With r2SCAN+rVV10, we obtain for Cd1 La1 Se3 Tl1 [Cmcm, orthorhombic] an electric field gradient (EFG) V_zz at thallium nuclei of -3.93 ×10²¹ V/m², an asymmetry parameter of the electric field gradient at Tl of 0.62, an electric field gradient (EFG) V_zz at lanthanum nuclei of 5.86 ×10²¹ V/m², an asymmetry parameter of the electric field gradient at La of 0.68, an unsigned quadrupole coupling constant (QCC) of La of 29.2 MHz and a position of the highest-frequency peak in the lanthanum NQR spectrum of 5.95 MHz.

With HSE06 hybrid DFT, we obtain for As1 Rh1 Te1 [P213, cubic] a theoretical minimum direct band gap of 1.38 eV, a theoretical fundamental gap including spin–orbit effects of 0.97 eV and a theoretical smallest same-k valence-to-conduction gap with SOC of 1.34 eV.

Calculations on Bi1 Na1 O2 [C2/c, monoclinic] with r2SCAN meta-GGA yield a stiffness coefficient c11 of 81.1 GPa, a stiffness coefficient c12 of 20.7 GPa, a stiffness coefficient c13 of 56.2 GPa, a stiffness coefficient c22 of 53.5 GPa, a stiffness coefficient c23 of 32.5 GPa and a stiffness coefficient c33 of 128 GPa.

With r2SCAN+rVV10, we obtain for ordered MgTe0.75Se0.25 [P-4m2, tetragonal] an in-plane (ab) hole effective mass of 0.81 mₑ and a hole effective mass along the c axis of 2.0 mₑ.

With r2SCAN meta-GGA, we obtain for Mg1 Pt4 Sc2 Zn1 [R-3m, rhombohedral] a N(E_F) with SOC of 0.48 per eV per atom and a cohesion energy calculated with SO coupling of 4.99 eV/atom.

With r2SCAN meta-GGA, we obtain for Al3 Mg1 Pd12 [P4/mmm, tetragonal] an average imaginary part of the interband relative permittivity (800–2500 nm) of 32.

Calculations on Ba1 Mg1 Se3 Zn1 [Cmcm, orthorhombic] with a hybrid's calculation of manganese's light (HSE06 ΔSCF on r2SCAN+U's structure, scaled to measurement) yield a Mn²⁺ photoluminescence (PL) energy of 1.91 eV.

Calculations on Mg2Ni [I4/mcm] with r2SCAN meta-GGA (remark: metallic, and in good metals electrons carry most of the heat) yield a bulk-to-shear modulus ratio of 2.00, a longitudinal wave speed c_L of 5.65 km/s, a v_t of 3.10 km/s, a mean sound speed of 3.45 km/s, a Debye characteristic temperature of 401 K and a lower limit of lattice thermal conductivity of 1.0 W/mK. As measured, Mg2Ni (P6222) has a Debye temperature of 420 K (Ni-site Debye temperature only, from gamma-ray scattering, nuclear resonant photon scattering).

Calculations on a substitutional Cd impurity at the In site in In2 Pd1 Rh1 [P4/mmm, tetragonal] (substituted fraction x = 1/16) with r2SCAN meta-GGA yield an electronic DOS in a window of about ±0.4 eV centered on the Fermi energy of 0.394 states/eV per atom.

Calculations on the 119Sn Mössbauer spectrum of Sr2Sn2N [P21/m] with r2SCAN+rVV10 yield a site-averaged isomer shift δ_IS (CaSnO3 or SnO2 reference) of 2.02 mm/s.

Calculations on C1 Ge3 Hf1 Nb1 Si2 [Cm, monoclinic] with r2SCAN+SOC yield a cell volume per atom of 16.9 Å3/atom.

With r2SCAN+U and HSE06, we obtain for O4 Ti1 V1 [Pmn21, orthorhombic] an ε_s of 26.0.

Calculations on Co substituting for Li (site 2 of 5) in Li4WO5 [P-1] (1 in 16) with DFT (PBEsol) yield a substitutional energy of 3.81 eV.

Calculations on a Fm-3m Ba2MgWO6(110)/Fm-3m SnTe(110) heterostructure with r2SCAN+rVV10 with HSE06 band edges yield a valence band lineup (film measured from the substrate) of -3.64 eV and a conduction band lineup (film measured from the substrate) of 0.397 eV.

With r2SCAN meta-GGA, we obtain for Mg2CdZn2S5 [I-4m2] a max. EO coefficient r_ij of 1.59 pm/V, a maximum electro-optic figure of merit n³r of 16.1 pm/V and a maximum electro-optic figure of merit n³r/ε (ε along the field) of 2.09 pm/V.

With r2SCAN meta-GGA, we obtain for Au1 Ni2 Zn3 [P4/mmm, tetragonal] a number of electrons in occupied 3d states per Ni atom of 9.1, a barycentre of the filled part of the Ni 3d band referenced to the Fermi energy of -1.88 eV, a number of electrons in occupied 5d states per Au atom of 9.8, a barycentre of the filled part of the Au 5d band referenced to the Fermi energy of -5.23 eV, a number of electrons in occupied 3d states per Zn atom of 10 and a barycentre of the filled part of the Zn 3d band referenced to the Fermi energy of -7.60 eV.

With r2SCAN meta-GGA, we obtain for Nb1 Rh1 (001) [P4/mmm, tetragonal] (terminated by Nb over Rh) a work function of 4.73 eV.

With r2SCAN meta-GGA, we obtain for Au1 P1 Zr3 [Cmcm, orthorhombic] a free-carrier plasma frequency of 3.01 eV, a Fermi-surface rms average of v_F of 2.94 ×10⁵ m/s, a ρ_0λ product of 17.3 ×10⁻¹⁶ Ω m², a lowest Drude plasma frequency of 2.35 eV, a max. plasma freq. of 3.94 eV and a ρλ product along the best axis of 11.1 ×10⁻¹⁶ Ω m².

Calculations on Ca1 H1 P1 Zn1 [R-3m, rhombohedral] with HSE06 hybrid DFT yield a formation energy from the elements of -0.78 eV/atom.

With r2SCAN meta-GGA, we obtain for Ba8 O32 Sr7 Tc1 [P1, triclinic] a crystal density of 5.08 g cm⁻³, an energy above the lowest-energy combination of other phases of 131 meV/atom and a cohesive energy per atom of 4.62 eV/atom.

With r2SCAN + spin-orbit coupling, we obtain for Ba1 F6 Zr1 [R-3m, rhombohedral] a spin-splitting energy ΔE (VB) of 0.00 meV, a k-linear spin-splitting coefficient of the valence band of 0.00 eV Å, a spin splitting of the conduction band of 0.00 meV and a spin-splitting coefficient α_CB of 0.00 eV Å.

Calculations on F1 Hg2 Tl1 [Pmmn, orthorhombic] with r2SCAN+rVV10 yield a distance between the nearest thallium and fluorine atoms of 2.46 angstrom and a minimum Hg–Hg interatomic distance of 3.27 angstrom.

With r2SCAN meta-GGA, we obtain for Ge1 In3 Pd4 Sr2 [P-4m2, tetragonal] a hyperbolic bandwidth of 0.00 eV and an average imaginary part of the interband relative permittivity (800–2500 nm) of 43.

Calculations on a Fm-3m BaS(100)/P42/mnm ZnF2(110) heterostructure with r2SCAN+rVV10 with HSE06 band edges yield a valence band lineup (film measured from the substrate) of 4.43 eV and a conduction band lineup (film measured from the substrate) of 1.34 eV.